Calculated properties

- TlCdFeCl5 (C2/c, #15): r2SCAN+U+rVV10 cell volume per atom 27.1 Å^3/atom
- pyrite-type RhSe2: OFR2 cell volume per atom 18.1 Å^3/atom; vs measured: volume = 17.84 Å³/atom (diffraction)
- GaHfN (P3m1): r2SCAN cell volume per atom 13.8 Å^3/atom
- Mg2Pt6B (Fm-3m, #225): r2SCAN cell volume per atom 14.7 Å^3/atom
- CdCuOS (P4/nmm, #129), (100) plane strained biaxially by +1.5%: r2SCAN+SOC cell volume per atom 16.5 Å^3/atom
- TbCuAs2 (P4/nmm, #129): PBEsol cell volume per atom 18.1 Å^3/atom; vs measured: volume = 18.83 Å³/atom (293 K, diffraction)
- In0.75Sc1.25O3 (Ia-3, #206), substitutionally disordered alloy: r2SCAN cell volume per atom 12.4 Å^3/atom
- TaMoS3Te (P3m1), +1% biaxial strain in the (0001) plane: rVV10 cell volume per atom 21.4 Å^3/atom
- hexagonal W2N3, ISPIN = 1: r2SCAN cell volume per atom 11.5 Å^3/atom
- NaBaCdAs2 (C2/m, #12): r2SCAN+rVV10 cell volume per atom 27.6 Å^3/atom
- C15H18O4S (P-1, #2): r2SCAN+rVV10 cell volume per atom 8.9 Å^3/atom
- Y2RhSi (Amm2, #38): LDA cell volume per atom 20.6 Å^3/atom
- rock-salt BaTe: PET-MAD-S 1.6 (machine-learned potential) cell volume per atom 43.7 Å^3/atom; vs measured: volume = 42.62 Å³/atom (diffraction)
- Nb2CoZn (P4/mmm, #123): PET-OMat-S (machine-learned potential) cell volume per atom 15.3 Å^3/atom
- GeC2As4 (Pn-3m): PET-OMat-S (machine-learned potential) cell volume per atom 76.4 Å^3/atom
- Li4Tl3Pb (I4/mmm): r2SCAN cell volume per atom 21.1 Å^3/atom
- Hf2GaC (R-3m, #166): r2SCAN cell volume per atom 16.1 Å^3/atom
- CoPt3Ni2Si3 (Imm2, #44), [001] axis strained uniaxially by +0.5%: PBEsol cell volume per atom 13.2 Å^3/atom
- Fe2CoGe (P4/mmm, #123): r2SCAN cell volume per atom 12.2 Å^3/atom
- Y3.833Sc2.167WO12 (R-3), random alloy: r2SCAN cell volume per atom 12.8 Å^3/atom
- Ag2IrBr6 (P-31m, #162): r2SCAN+rVV10 cell volume per atom 26.7 Å^3/atom
- C10H26Cl2MgN6O8 (P-1): r2SCAN+rVV10 cell volume per atom 9.0 Å^3/atom; vs measured: volume = 10.10 Å³/atom (293 K, diffraction)
- C16H12Cl2F2N2 (P21/c, #14): r2SCAN+rVV10 cell volume per atom 10.3 Å^3/atom
- Rb2NaRhI5Br (Cm, #8): LDA cell volume per atom 35.7 Å^3/atom
- BaP2O6 (C2/c, #15): PBEsol cell volume per atom 12.7 Å^3/atom; vs measured: BaP2O6 (P212121): volume = 14.08 Å³/atom (diffraction)
- Zr3Ti3CoSe2 (P-62m, #189): r2SCAN cell volume per atom 17.3 Å^3/atom
- ordered Hf3Ga0.5Al0.5 (P-6m2, #187): PBEsol cell volume per atom 19.5 Å^3/atom
- SiP2O7 (P63/m, #176): r2SCAN cell volume per atom 11.6 Å^3/atom; vs measured: SiP2O7 (P21/c): volume = 11.01 Å³/atom (diffraction)
- RbC2N2Br (C2/m, #12), (001) plane strained biaxially by -2.25%: WC (remark: doubtful) cell volume per atom 28.3 Å^3/atom
- Ni3Ti-type HfPd3: BEEF-vdW cell volume per atom 16.4 Å^3/atom; vs measured: volume = 15.57 Å³/atom (diffraction)
- InGa2P2As (I-4m2), at 0.5 GPa: PBEsol cell volume per atom 22.5 Å^3/atom
- Sr4InSi (C2/c): r2SCAN cell volume per atom 38.3 Å^3/atom